Computed values

Ni2SiO4 spinel, +1.5% biaxial strain parallel to (111); LDA+U; max. atomic spin moment m_s: 1.755 Bohr magnetons; vs measured: unstrained Ni2SiO4 (Pnma): ordered moment 2.03 μB (for Ni, 2 K, neutron powder diffraction)
triclinic C14H10Cl4FeO2S7 (P-1, triclinic), under 4 GPa pressure; r2SCAN+rVV10 (remark: doubtful: the cell isn't fully relaxed); max. atomic spin moment m_s: 3.829 Bohr magnetons